First-principles data

optPBE-vdW run on TaAs (I41md), +2% uniaxial strain along [100] finished: elastic strain energy = 3.352 meV atom⁻¹, applied uniaxial stress (σ > 0 for tension) = 3.300 GPa
r2SCAN+U run on rhombohedral Ba₃Co₁₀O₁₇ (R3̄m, #166) finished: ΔE_hull = 43 meV atom⁻¹, mass density = 6.34 g/cc
r²SCAN run on K3NaSi4 (P21/c) finished: mean atomic volume = 31 Å3/atom
PBE+D3 run on chalcopyrite copper iron sulfide (remark: D3 may have made this false; the same as without the splitting, since it is a metal in PBE+D3) finished: highest zone-center phonon frequency with LO-TO splitting = 385 1/cm
r²SCAN run on orthorhombic Y₄Ni₃Ge₈ (Pmm2, #25) finished: reflectivity at 450 nm = 48 %, reflectivity at 550 nm = 50 %, reflectivity at 633 nm = 50 %, reflectivity at 650 nm = 50 %
PBE0 run on sapphire (aluminium oxide), Si(Al)–Zr(Al) (remark: some electrons of Si_Al–Zr_Al(-3) may be the host's own; some electrons of Si_Al–Zr_Al(-4) may be the host's own) finished: transition level (−3/−4) above E_v = 8.11 eV
r2SCAN+DMFT at 600 K with U = 5.6 eV and a fixed double counting run on tetragonal La₂Fe₃Ga₁₄ (I4mm, #107), u: 5.6, double counting: fixed, bands: r2scan, kelvin: 600 finished: spectral weight on magnetic ions normalised to the total at the poorer edge of the DMFT energy gap, assigned 0 if there is no gap or a broad band sets it = 0.00 %
rVV10 run on cubic silicon hexaboride finished: lattice parameter a = 4.145 Å; vs observed: a = 4.13 Å (diffraction)
r2SCAN+rVV10 run on AlPO₄(101̄0)/cubic C(110) stack, lattice match 2 finished: minimum atom–atom distance between film and substrate = 1.46 Å
r²SCAN run on tetragonal Ti₃Rh₁₂Sn (P4/mmm, #123) finished: energy width ΔE of the hyperbolic window = 0.00 eV, mean imaginary part of the interband dielectric function from 800 to 2500 nm = 55
GGA-PBEsol run on chalcostibite copper antimony disulfide (Pnma, #62), uniaxial [001] strain of -0.5% finished: min. optical phonon freq. at Γ (imag. as negative) = 30.51 1/cm, average lattice thermal conductivity at 300 K = 3.341 W/m·K, isotopically pure lattice thermal conductivity κ_pure at 300 K, averaged over x, y and z = 3.353 W/m·K; vs observed: unstrained CuSbS2 (Pnma): thermal conductivity 1.5 W/(m K) (300 K)
GGA-PBEsol run on monoclinic Ti₄Ir₃ (C2/m, #12) finished: shear modulus of elasticity = 76 GPa, Young's modulus E = 205 GPa
r²SCAN run on monoclinic CoSi₃P₃ (P2₁, #4), at 600 kelvin finished: phonon frequency below which 50% of the heat is carried = 97 1/cm, phonon frequency below which 90% of the heat is carried = 173 1/cm
r²SCAN run on trigonal SrSiTeO₆ (P312, #149), at 300 kelvin finished: phonon frequency below which 50% of the heat is carried = 84 1/cm, phonon frequency below which 90% of the heat is carried = 211 1/cm
the study of a defect (r2SCAN, along one configuration coordinate) run on monoclinic Cu₂CdSnSe₂S₂ (C2, #5), Ni(Cu) finished: RT width of the acceptor PL band = 0.18 eV
r²SCAN run on tetragonal HfZrCuIn (P4mm, #99) finished: elastic stiffness C11 = 158 GPa, elastic stiffness C12 = 81.3 GPa, elastic stiffness C13 = 101 GPa, elastic stiffness C33 = 155 GPa, elastic stiffness C44 = 54.8 GPa, elastic stiffness C66 = 50.5 GPa
r2SCAN+D4 run on Dy2O3 (Ia-3) finished: ΔH_f = -4.0 eV per atom; vs observed: formation enthalpy -1863 kJ/mol (C-type, 298.15 K)
r²SCAN run on hexagonal YCuPb (P6₃mc, #186) finished: CIELAB lightness L* = 80, CIELAB a* = 0.00, b* = 7, C* = 7
r2SCAN+U run on orthorhombic manganese(II) titanate (Cmcm, #63) finished: maximum phonon wavenumber = 997 1/cm, ω_LO,max at Γ = 996 1/cm, average phonon frequency ⟨ω⟩ = 362 1/cm, Θ_D from the first moment of the phonon DOS = 694 K, maximum phonon gap width Δω_max = 196 1/cm, energy of zero-point lattice vibrations = 67.3 meV atom⁻¹
r2SCAN+rVV10 run on CsTl2SbCl6 (R3) finished: Sb–Cl nearest-neighbor distance = 2.56 Å, Tl–Cl nearest-neighbor distance = 3.15 Å, Cs–Cl nearest-neighbor distance = 3.30 Å
r2SCAN with HSE06 band edges run on BaZn(CO3)F2 (P63/m), Li on Zn's site, in the growth that favours it most (remark: further charges may be stable) finished: formation energy at the VBM for charge state 0 = 1.25 eV, formation energy at the VBM for charge state -1 = 2.99 eV
r2SCAN+rVV10 run on monoclinic Rb₃KCe₂Se₆ (C2/m, #12) finished: ΔE_hull = 22 meV atom⁻¹, E_coh = 4.06 eV per atom, mass density = 4.41 g/cc
r2SCAN+rVV10 run on Pt(111)/Bi₂Te₃(0001) stack finished: minimum atom–atom distance between film and substrate = 2.52 Å
r²SCAN run on NiCuAs (P4/nmm) finished: Cu–As nearest-neighbor distance = 2.41 Å, Ni–As nearest-neighbor distance = 2.41 Å
HISS+SOC run on tetragonal Rb₂TiWN₄ (I4̄, #82), under biaxial strain of +2% in the (001) plane, other dimensions fixed finished: theoretical E_gap = 3.1 eV
r²SCAN run on tetragonal TiSnSe (P4/nmm, #129) finished: unscreened Drude plasma energy = 2.85 eV, smallest principal Drude plasma energy ħω_p = 0.60 eV, energy of the lowest-lying plasmon = 17.54 eV, α_s (opaque sample) = 50 %, visible light transmittance of a 10 nm film = 18 %, energy width ΔE of the hyperbolic window = 0.24 eV
GGA-PBEsol run on trigonal Ti₂SeS (P3̄m1, #164) finished: ΔH_f = -1.4 eV per atom
r²SCAN run on orthorhombic FeCoB (Ima2, #46) finished: mean atomic volume = 9 Å3/atom
r2SCAN+rVV10 run on C4HClN2S2 (P21/c) finished: ⟨V_Bader⟩(C) = 9.2 Å^3, ⟨V_Bader⟩(H) = 5.0 Å^3, ⟨V_Bader⟩(N) = 18.2 Å^3, ⟨V_Bader⟩(S) = 24.0 Å^3, ⟨V_Bader⟩(Cl) = 29.5 Å^3
r²SCAN run on orthorhombic Mg₅ZnGa₆ (Immm, #71) finished: ΔH_f = -0.1 eV per atom
r2SCAN+U run on monoclinic NaV(HPO₄)₂ (C2/c, #15) finished: effective electron mass at 19° to the a direction = 49 m0
r2SCAN+rVV10 run on S (Pnnm), (021) surface finished: surface energy = 0.1 J m-2